First-principles data

## tetragonal ZnNa3H5 [I4/mcm]
r2SCAN with spin–orbit coupling results
r2SCAN+SOC band gap: 3.95 eV

## Zn3Mn5O8 [R-3m]
r2SCAN+U results
density: 5.92 g cm⁻³
decomposition energy (negative if stable): 52 meV per atom

## triclinic C8H11N4NaO8 [P-1]
r2SCAN+rVV10 results
hole effective mass along the a axis: 7.3 m0

## Eu2CdAs2 [Cmc21]
HSE06 hybrid DFT results
calculated Eg (direct): 0.76 eV

## orthorhombic CoK2O3 [Cmcm]
r2SCAN+U results
incompressibility: 42 GPa

## orthorhombic MgGeO3 [Pbca], Li-for-Mg substitution, multiplicity 8, Wyckoff letter c, fractional position 0.16, 0.12, 0.51
DD-RSH-CAM results
remark: further charges may be stable
acceptor ionization energy (0/-1): 2.93 eV
(0/-1) defect level below the bottom of the conduction band: 4.22 eV

## Hf4Ni2Al5 [P2/m]
r2SCAN meta-GGA results
L* (CIELAB colour): 78
CIELAB a* (+ red, − green): 1
b* (CIELAB color): 0.00
CIELAB chroma: 1

## CdIn2SnN4 [I-4]
HSE06 hybrid DFT results
calculated Eg (direct): 0.48 eV
calculated electronic band gap Eg with SOC included: 0.48 eV

## monoclinic OsY4Br4 [C2/c], at a temperature of 600 K
r2SCAN+rVV10 results
median heat-carrier speed in the most thermally conductive direction: 1.6 km/s
median τ of heat-carrying phonons along the κ_max direction: 4.4 ps

## kesterite Cu2ZnGeS4 [I-4]
r2SCAN shifted to the HSE06 gap results
long-wavelength refractive index: 2.68
electronic contribution to the dielectric constant: 7.19
589 nm refractive index: 3.08
static electronic birefringence: 0.015
birefringence at a wavelength of 589 nm: 0.064
direct optical absorption onset E_onset at 1 μm⁻¹: 1.99 eV
experimental value: refractive index 2.65 (at 886 nm, variable-angle spectroscopic ellipsometry); Cu2ZnGeS4 (phase not stated): electronic permittivity 6.3 (Sellmeier extrapolation to infinite wavelength, spectroscopic ellipsometry)

## cubic InAuMgSc [F-43m]
r2SCAN meta-GGA results
remark: metallic, and in good metals electrons carry most of the heat
K/μ: 2.95
longitudinal sound velocity vL: 3.89 km/s
transverse elastic wave velocity vt: 1.88 km/s
mean sound velocity vm: 2.11 km/s
TD: 232 K
amorphous limit of the lattice thermal conductivity: 0.58 W/(m K)

## Ba2Nb2O7 [Cmc21], interstitial Nb
HSE06 hybrid DFT results
remark: further charges may be stable
(+5/+3) defect level above the top of the valence band: 3.51 eV
(+5/+3) defect level below the bottom of the conduction band: 0.75 eV

## Na2SrMg(PO4)2 [C2/c]
r2SCAN meta-GGA results
rms vibrational amplitude of Mg in the a direction at 298 K: 0.074 Å
Mg rms displacement from equilibrium along b, ⟨u_b²⟩^(1/2), at 298 K: 0.075 Å
square root of the c-axis mean-square displacement (MSD) of Mg at 298 K: 0.074 Å
rms vibrational amplitude of P in the a direction at 298 K: 0.068 Å
P rms displacement from equilibrium along b, ⟨u_b²⟩^(1/2), at 298 K: 0.067 Å
square root of the c-axis mean-square displacement (MSD) of P at 298 K: 0.067 Å

## wurtzite MgS
HSE06 hybrid DFT results
calculated energy band gap: 4.56 eV

## orthorhombic GaRh5Y5 [Cmcm]
r2SCAN meta-GGA results
worst-axis resistivity scaling figure of merit ρ0 × λ: 48.9 ×10⁻¹⁶ Ω m²

## MoS2 monolayer on a W(100) electrode
r2SCAN+rVV10 results
remark: the sheet didn't stay whole
Wad (unrelaxed): 2.67 J m⁻²
interlayer distance: 1.96 Å
WF of the contact: 4.20 eV
vacuum level shift on adding the 2D layer: 0.645 eV

## monoclinic ScO2 [C2/m]
r2SCAN meta-GGA results
volume per atom: 10.5 Å³ per atom

## monoclinic VFrOCl4 [C2]
r2SCAN+U+rVV10 results
me* (3° from [001]): 2.6 m0
me* along b: 12 m0
effective mass of electrons at an angle of 3° to the normal of the (100) plane: 38 m0

## monoclinic Cu2Rb2CsCl6 [C2/m]
r2SCAN+U+rVV10 results
occupation n_3p per Cl atom: 5.7
occupied Cl 3p band center relative to the Fermi level: -2.61 eV

## Na2SrPbBr6 [R3]
r2SCAN+rVV10 results
conduction-band effective mass: 1.30 m0

## tetragonal CuPd6As [I4/mmm]
r2SCAN meta-GGA results
electric field gradient (EFG) Vzz at copper nuclei: -3.31 ×10²¹ V/m²
ηQ(Cu): 0.00
abs(CQ) for Cu: 17.6 MHz
highest pure quadrupole resonance frequency of copper: 8.79 MHz
electric field gradient (EFG) Vzz at arsenic nuclei: -2.28 ×10²¹ V/m²
ηQ(As): 0.00

## monoclinic GaSbO4 [P21/c]
r2SCAN meta-GGA results
calculated Eg (direct): 1.98 eV
calculated electronic band gap Eg with SOC included: 1.98 eV

## monoclinic C8H16N2O6Zn [P21/c]
r2SCAN+rVV10 results
DOS effective mass md* of the conduction band: 8.2 m0
effective conduction band density of states (300 K): 5.9e+20 cm^-3
energy separation to the next conduction band: 0.00 eV
mh*: 3.6 m0
m*_DOS,h: 9.1 m0
Nv at 300 K: 6.9e+20 cm^-3

## cubic GaRhRuTi [F-43m]
r2SCAN meta-GGA results
volume per atom: 13.9 Å³ per atom